Crystal	Space group	System	Theory	Remark	Result	experiment
EuMgAl3	I-4m2	-	DFT (r2SCAN)	-	mean atomic volume 22.3 Å^3/atom	-
Hf2ZrNbN	P4/mmm	-	DFT (r2SCAN)	-	N 2p orbital occupancy per atom 4.1; occupied N 2p band center relative to the Fermi level -4.97 eV	-
2H-ZnS	-	(21-30) surface plane, ZnS termination above ZnS, from the bulk band edges	hybrid DFT (HSE06)	-	E_vac − E_CBM 3.31 eV	ZnS (cubic, F-43m): surface electron affinity 3.9 eV (298 K)
YGa2	P6/mmm	-	DFT (PBEsol)	-	net spin moment 0.00 μB/atom	-
YNi2Zn5	Immm	-	DFT (r2SCAN)	-	intraband plasma frequency 5.37 eV; RMS Fermi velocity 6.23 ×10⁵ m/s; λ × ρ0 11.0 ×10⁻¹⁶ Ω m²; lowest free-carrier plasma energy 4.81 eV; largest principal plasma frequency 5.96 eV; best-axis ρλ 9.05 ×10⁻¹⁶ Ω m²	-
Ca4As2ClI	R3m	ordered R3m structure with 10% unlike-atom pairs	DFT (r2SCAN)	-	formation energy -1.51 eV atom⁻¹	-
half-Heusler TiIrSb	-	[110] axis strained by +2.4%, remaining dimensions unchanged	DD-RSH-CAM	-	calculated smallest valence-to-conduction band gap at the same k-point 2.238 eV	unstrained TiIrSb (F-43m): smallest direct gap 2.4 eV (powder, diffuse reflectance)
Pd4S(100)/BaSrTi2O6(100) [perovskite (110)]	-	-	r2SCAN+rVV10 with HSE06 band edges	this method failed a lab check: a barrier's change between two metals on one substrate	φBn 0.20 eV; φBp 3.10 eV	-